{"compound": "Rb2Te2Se3", "space_group": "C2/m", "method": "r²SCAN+rVV10", "spectral width of the indefinite-permittivity range [eV]": 0.89, "interband ε2 averaged over 800–2500 nm": 11}
{"compound": "Al2CuAg3", "space_group": "Amm2", "method": "DFT-PBEsol", "mean density of states in a window of roughly ±0.2 eV centred on EF [states/eV per atom]": 0.261}
{"compound": "ZrMgSe3", "space_group": "P2_1/m", "system": "T/K = 300", "method": "r²SCAN+rVV10", "phonon frequency below which 50% of the heat is carried for a grain size of 100 nm [cm⁻¹]": 54, "phonon frequency below which 90% of the heat is carried for a grain size of 100 nm [cm⁻¹]": 132}
{"compound": "HfZrSn2Se8", "space_group": "P3m1", "system": "Sb substituting for Se (site 7 of 8), 1 in 32", "method": "DFT-r2SCAN", "remark": "doubtful: the moment doesn't fit the electron count, so bands are partly filled on this k-mesh", "M_tot per cell [Bohr magnetons]": 0.750, "highest spin moment of any atom [Bohr magnetons]": 0.237}
{"compound": "C11H6O4", "space_group": "P-1", "method": "r²SCAN+rVV10", "elastic constant C44 [GPa]": 11.0, "elastic constant C55 [GPa]": 9.9, "elastic constant C66 [GPa]": 6.9, "elastic constant C14 [GPa]": -2.4, "elastic constant C15 [GPa]": -4.7, "elastic constant C16 [GPa]": -1.1}
{"compound": "Al7InPAs7", "space_group": "Cm", "method": "DD-RSH-CAM", "computed largest gap near EF [eV]": 2.146, "computed E_LUMO − E_HOMO [eV]": 2.146}
{"compound": "Fe3LaGe2", "space_group": "P6_3/mmc", "system": "ferromagnetic", "method": "DFT-r2SCAN", "computed electronic band gap [eV]": 0.00}
{"compound": "NaSi3BO8", "space_group": "P-1", "method": "DFT-r2SCAN", "remark": "without LO-TO splitting", "highest-frequency Γ mode without LO–TO splitting [cm⁻¹]": 1176}
{"compound": "Ruddlesden-Popper Ba2SnO4", "space_group": "I4/mmm", "system": "interstitial Ba", "method": "r²SCAN with HSE06 band edges", "remark": "further charges may be stable", "(+2/+1) CTL above the VBM [eV]": 4.30, "(+2/+1) CTL below the CBM [eV]": 0.07, "(+1/0) CTL above the VBM [eV]": 4.35, "(+1/0) CTL below the CBM [eV]": 0.02}
{"compound": "MoTl2LiCl6", "space_group": "R-3m", "method": "r²SCAN+U+rVV10", "average electron effective mass [m₀]": 2.10}
{"compound": "SrAuAl4Ge2", "space_group": "R-3m", "system": "(10-11) surface, ending in Al over Ge", "method": "DFT-r2SCAN", "work function [eV]": 4.76}
{"compound": "Li2UBr6", "space_group": "C2/m", "method": "r²SCAN+U", "net magnetization [T]": 0.086}
{"compound": "IrSr6N", "space_group": "C2/m", "method": "r²SCAN+rVV10", "elastic constant C46 [GPa]": -2.7}
{"compound": "GeO2", "system": "Pd migration by the interstitial mechanism, α-quartz, charge +2", "method": "RPA+ on r²SCAN's orbitals", "remark": "this method missed its lab check", "ΔEm ([0 0 1] direction) [eV]": 0.89}
{"compound": "a-Ge35Sb25S40", "method": "r²SCAN+rVV10", "remark": "a learned potential made the glass", "material density [g/cc]": 4.316, "modulus of elasticity [GPa]": 31.791, "average coordination number Z": 2.977, "average bond length [angstrom]": 2.479, "energy of formation from the elements [eV per atom]": -0.097}
{"compound": "SnRuMnTa", "space_group": "F-43m", "method": "DFT-r2SCAN", "remark": "may be too low, without LO-TO splitting", "maximum phonon frequency [cm⁻¹]": 301}
{"compound": "Sn2La5Se2", "space_group": "Cmce", "method": "r²SCAN+rVV10", "5d orbital population per La atom (occupied states)": 2.2, "normalized first moment of the occupied La 5d projected density of states about EF [eV]": -2.05, "4f orbital population per La atom (occupied states)": 0.1, "normalized first moment of the occupied La 4f projected density of states about EF [eV]": -1.81, "5s orbital population per Sn atom (occupied states)": 1.3, "normalized first moment of the occupied Sn 5s projected density of states about EF [eV]": -7.28}
{"compound": "Ba3Sn2VO9", "space_group": "C2/m", "method": "r²SCAN+U", "Bader partial charge averaged over Ba sites [e]": 1.58, "Bader partial charge averaged over Sn sites [e]": 2.57, "Bader partial charge averaged over V sites [e]": 2.22, "Bader partial charge averaged over O sites [e]": -1.34}
{"compound": "Ra5Se4S", "space_group": "Immm", "method": "r²SCAN+rVV10", "average Bader volume of Ra [Å³]": 33.2, "average Bader volume of Se [Å³]": 44.9, "average Bader volume of S [Å³]": 40.7}
{"compound": "Al3ZnMnSb3Te2", "space_group": "R3m", "method": "r²SCAN+rVV10", "computed electronic band gap [eV]": 1.11}
{"compound": "SnCaRb2Br6", "space_group": "P2_1/c", "method": "r²SCAN+rVV10", "average Bader volume of Rb [Å³]": 28.9, "average Bader volume of Ca [Å³]": 13.7, "average Bader volume of Sn [Å³]": 23.0, "average Bader volume of Br [Å³]": 42.1}
{"compound": "CaYPt2", "space_group": "P4/mmm", "method": "DFT-r2SCAN", "maximum phonon energy [meV]": 29}
{"compound": "cubic thulia", "method": "DFT-r2SCAN", "K/μ": 2.21, "longitudinal wave speed cL [km/s]": 5.39, "speed of sound (transverse waves) [km/s]": 2.86, "average elastic wave velocity vm [km/s]": 3.20, "Debye temperature TD [K]": 395, "κph,min [W m-1 K-1]": 1.1, "experiment": "longitudinal speed of sound 5.008 km/s (Mn2O3 type, polycrystal, 293 K, 96% dense, resonance), transverse speed of sound 2.715 km/s (Mn2O3 type, polycrystal, 293 K, 96% dense, resonance), mean speed of sound 3.03 km/s (polycrystal, 96% dense), Debye temperature 365.6 K (Mn2O3 type, polycrystal, 293 K, from elastic constants, 96% dense)"}
{"compound": "ZnSr2TeO6", "space_group": "C2/m", "method": "DFT-PBEsol", "average electron effective mass [m₀]": 0.38}
{"compound": "SrLiCs2Br5", "space_group": "Cmc2_1", "method": "r²SCAN + SOC", "spin-orbit-induced spin splitting in the valence band [meV]": 1, "spin-splitting parameter α of the valence band [eV Å]": 0.06, "SOC-induced conduction-band spin splitting [meV]": 0.00}
{"compound": "VBaO3", "space_group": "P1", "method": "r²SCAN+U", "mean on-site interatomic force constant (IFC) for Ba [N/m]": 112, "mean on-site interatomic force constant (IFC) for V [N/m]": 334, "mean on-site interatomic force constant (IFC) for O [N/m]": 170}
{"compound": "a-Si0.71Sr0.15Al0.14O0.712N0.712", "method": "r²SCAN+rVV10", "remark": "a learned potential made the glass", "material density [g/cc]": 3.104, "modulus of elasticity [GPa]": 135.060, "avg. CN of cations": 4.498, "average bond length [angstrom]": 1.951, "energy of formation from the elements [eV per atom]": -2.076}
{"compound": "CuNiScSi2", "space_group": "I-4m2", "method": "DFT-r2SCAN", "real dielectric function ε1(633 nm)": 1.6, "imaginary part of the dielectric constant at a wavelength of 633 nm": 13}
{"compound": "BiGeTe3", "space_group": "C2/m", "method": "r²SCAN + SOC", "remark": "The undoped crystal's own electrons and holes change the coefficient by 10 μV/K or more up to 10²⁰ per cm³ at 300 K, up to 10²¹ at 600 K and up to 10²¹ at 900 K, and the second set's often at heavier doping and lower temperature too. Those values, of which some even have their sign reversed, hang on the overlap, and on giving electrons and holes the same relaxation time. r2SCAN can close a real gap. HSE06 gives these bands no gap", "σ/τ at zero doping and T = 900 K [×10¹⁸ per Ω m s]": 38}
{"compound": "PuNa2F6", "space_group": "Immm", "method": "DFT-r2SCAN", "electron density-of-states effective mass [m₀]": 13, "Nc at 300 K [per cm³]": 1.2e+21, "energy offset of the next same-spin conduction band [eV]": 0.30, "E_CBM(opposite spin) − E_CBM [eV]": 0.93, "hole effective mass [m₀]": 9.6, "density of states effective mass of holes [m₀]": 9.0}
{"compound": "wurtzite aluminium nitride", "system": "interstitial Mo (Mo_{i}) diffusion, +2 charge state, unpaired electrons: 2", "method": "DFT-r2SCAN", "migration energy in the (0 0 1) plane [eV]": 2.25, "upper limit of the migration energy for three-dimensional diffusion [eV]": 2.80}
{"compound": "V2PaRbO7", "space_group": "P4/mmm", "method": "DFT-r2SCAN", "energy separation to the next valence band of the same spin [eV]": 0.11}